{"compound": "SrAgSb", "space_group": "P63/mmc", "method": "r²SCAN+rVV10", "atomic volume [A^3/atom]": 28.0, "measured": "volume 27.93 Å³/atom (diffraction)"}
{"compound": "SrPd12Si6", "space_group": "R-3m", "method": "DFT-r2SCAN", "hyperbolic spectral bandwidth Δ(ħω) [eV]": 0.00, "mean imaginary part of the interband dielectric function from 800 to 2500 nm": 35}
{"compound": "monoclinic AlFeRh6", "space_group": "C2/m", "method": "DFT-r2SCAN", "C44 [GPa]": 145, "C55 [GPa]": 103, "C66 [GPa]": 151, "C15 [GPa]": -29.2, "C25 [GPa]": -8.4, "C35 [GPa]": 39.1}
{"compound": "amorphous W60Ir40", "method": "DFT-r2SCAN", "remark": "a learned potential made the glass", "density ρ [g cm⁻³]": 19.7}
{"compound": "cubic BCo3In", "space_group": "Pm-3m", "method": "DFT-r2SCAN", "number of electrons in occupied 3d states per Co atom": 7.9, "mean energy of the filled cobalt 3d states measured from the Fermi level [eV]": -2.08, "number of electrons in occupied 5s states per In atom": 1.2, "mean energy of the filled indium 5s states measured from the Fermi level [eV]": -6.56, "number of electrons in occupied 5p states per In atom": 2.3, "mean energy of the filled indium 5p states measured from the Fermi level [eV]": -3.71}
{"compound": "monoclinic CaF10Mn2", "space_group": "C2", "method": "DFT-HSE06", "electronic part of the relative permittivity (εel)": 2.31, "refractive index n": 1.52, "Δn": 0.015, "R (below Eg)": 0.043, "electronic polarizability [Å³ per formula unit]": 13.6}
{"compound": "Na2LiInP2", "space_group": "Ibam", "method": "HSE06, of the electrons alone, at long wavelengths", "Δn": 0.402, "refractive index n": 2.624}
{"compound": "cubic H4Si", "space_group": "I-43m", "system": "-2.4% equibiaxial strain in (111)", "method": "revPBE0", "computed direct band gap [eV]": 9.166}
{"compound": "orthorhombic C2HfN2Ti3", "space_group": "Pmmm", "system": "+1% equibiaxial strain in (001)", "method": "DFT-PBEsol", "computed band gap [eV]": 0.00}
{"compound": "SrFeB", "space_group": "P4/nmm", "method": "r²SCAN+rVV10", "L* value": 65, "CIE a*": 1, "color parameter b*": 3, "C*": 3}
{"compound": "trigonal BiNbO6Zr", "space_group": "P-31c", "method": "DFT-r2SCAN", "abs(CQ) for Zr [MHz]": 24.4, "highest NQR transition frequency for Zr [MHz]": 7.33, "Vzz at the Nb nucleus [×10²¹ V/m²]": 3.73, "asymmetry parameter of the electric field gradient at Nb": 0.00, "abs(CQ) for Nb [MHz]": 28.9, "highest NQR transition frequency for Nb [MHz]": 4.81}
{"compound": "HgTl2Sb", "space_group": "P4/mmm", "method": "r²SCAN+rVV10", "heat of formation [eV atom⁻¹]": 0.05}
{"compound": "orthorhombic BaPd2Sn5", "space_group": "Immm", "method": "DFT-r2SCAN", "density of states at the Fermi level with spin-orbit coupling [per eV per atom]": 0.43}
{"compound": "BaSr2Ti2O7", "space_group": "I4/mmm", "method": "DFT-r2SCAN", "atomic volume [A^3/atom]": 13.3}
{"compound": "monoclinic GePS2Y4", "space_group": "P2/m", "method": "DFT-r2SCAN", "K0 [GPa]": 84}
{"compound": "hexagonal AlSrZn", "space_group": "P-6m2", "method": "DFT-r2SCAN", "ρλ along the worst axis [×10⁻¹⁶ Ω m²]": 20.5}
{"compound": "orthorhombic AuCaPdSr", "space_group": "Amm2", "method": "DFT-r2SCAN", "small-sphere absorption in water over the 400–700 nm range [μm²/μm³]": 28, "small-sphere absorption in water over the 700–1350 nm range [μm²/μm³]": 7.9}
{"compound": "rhombohedral Bi2GeS5", "space_group": "R-3m", "method": "r²SCAN+rVV10", "computed band gap [eV]": 0.00}
{"compound": "monoclinic GePd5", "space_group": "C2/m", "method": "BLYP", "heat of formation [eV atom⁻¹]": -0.21}
{"compound": "triclinic C7H10N6O8S", "space_group": "P-1", "method": "r²SCAN+rVV10", "heat of formation [eV atom⁻¹]": -0.28}
{"compound": "TlCu2TaS4", "space_group": "Ama2", "method": "r²SCAN + SOC", "intrinsic conductivity normalised by the relaxation time τ at 900 K [×10¹⁸ per Ω m s]": 0.00022}
{"compound": "monoclinic Cu2MgSSe3Si", "space_group": "Cm", "system": "Li incorporated on the Mg sublattice, growth conditions most conducive to defect formation", "method": "r²SCAN with HSE06 band edges", "E_f(q = 0, EF = E_VBM) [eV]": 0.70, "E_f(q = -1, EF = E_VBM) [eV]": 0.84}
{"compound": "ErTaO4", "space_group": "P2/c", "system": "at 600 K", "method": "DFT-r2SCAN", "median mean free path Λ of thermal energy carriers [nm]": 9.7, "κ-weighted median phonon speed [km s⁻¹]": 2.7, "median lifetime of the phonons responsible for heat conduction [ps]": 3.6}
{"compound": "monoclinic F6PbRb2Tl", "space_group": "C2", "method": "r²SCAN shifted to the HSE06 gap", "refractive index n (λ → ∞)": 2.49, "electronic part of the relative permittivity (εel)": 6.18, "refractive index at a wavelength of 589 nm": 1.29, "optical birefringence (λ → ∞)": 0.374, "birefringence (λ = 589 nm)": 0.571, "direct absorption edge (α = 1 μm⁻¹) [eV]": 1.17}
{"compound": "rhombohedral As2BaHf", "space_group": "R-3m", "method": "r²SCAN+rVV10", "K0 [GPa]": 72}
{"compound": "tetragonal BeS5Zn4", "space_group": "I-4m2", "system": "(100) facet, BeS5Zn4 termination above BeS5Zn4", "method": "DFT-r2SCAN", "Be surface-atom displacement along the outward normal, referenced to the slab center [Å]": -0.52}
{"compound": "monoclinic MgRu3Sb3", "space_group": "P2/m", "method": "r²SCAN+rVV10", "density ρ [g cm⁻³]": 9.08, "energy above the convex hull of competing phases [meV/atom]": 135, "cohesion energy [eV atom⁻¹]": 4.47, "N(EF) [per eV per atom]": 0.48}
{"compound": "MgOs3B4", "space_group": "Cmcm", "method": "HSE06 + SOC", "ni(300 K) [cm⁻³]": 6.2e+21, "ni(600 K) [cm⁻³]": 6.2e+21, "ni(900 K) [cm⁻³]": 6.2e+21}
{"compound": "diamond cubic Si", "space_group": "Fd-3m", "system": "interstitial Cl, in the growth that favours it most", "method": "r²SCAN with HSE06 band edges", "midgap formation energy [eV]": 3.70}
{"compound": "triclinic MoS8SrW5", "space_group": "P1", "system": "P = 10 GPa", "method": "DFT-r2SCAN", "atomic volume [A^3/atom]": 17.3}
{"compound": "rhombohedral CaSnO3(0001) with a cubic BaMoO3(111) overlayer", "method": "r²SCAN+rVV10", "shortest nearest-neighbour distance across the interface [Å]": 2.20, "interfacial dipole energy [eV]": 3.76}
{"compound": "IrAsSe", "space_group": "Pca21", "method": "r²SCAN + SOC", "a-axis Seebeck coefficient αa (undoped, T = 900 K) [uV/K]": -160, "undoped b-axis Seebeck coefficient at 900 K [uV/K]": -198, "undoped c-axis Seebeck coefficient at 900 K [uV/K]": -187}